Compound, Symmetry, Case, Theory, Volume [Å³ per atom], lab value
ordered Cs1.5Na0.5S, "P-4m2, tetragonal", -, PET-OMat-S (machine-learned potential), 42, -
TiVRh6, P4/mmm, -, DFT-r2SCAN, 14, -
SnBe3S3Se, Pmm2, -, mBEEF, 19, -
YSeF, P-6m2, -, DFT-r2SCAN, 18, YSeF (Pnma): volume = 21.28 Å³/atom (diffraction)
KSi2P3, "C2/c, monoclinic", -, DFT-HSE06, 23, "volume = 22.44 Å³/atom (296 K, diffraction)"
Ho5NiSb2, "Pnma, orthorhombic", -, r²SCAN+rVV10, 25, -
CaV2O6, "C2/m, monoclinic", -, DFT-r2SCAN, 12, -
Ni3ZnAl2, P4/mmm, -, MACE-MPA-0 (machine-learned potential), 12, -
AgAlSiO4, "I-4, tetragonal", -, DFT-r2SCAN, 14, -
Pb3CdSe2Te2, R-3m, -0.75% biaxial strain in the (11-20) plane, DFT-PBEsol, 29, -
Hg2Zn4S3Se3, "P3m1, trigonal", -, Stillinger-Weber (force field), 23, -
Cs2SnCl2I2, "I4/mmm, tetragonal", (100)-plane biaxial strain: +0.8%, DFT (LDA), 39, -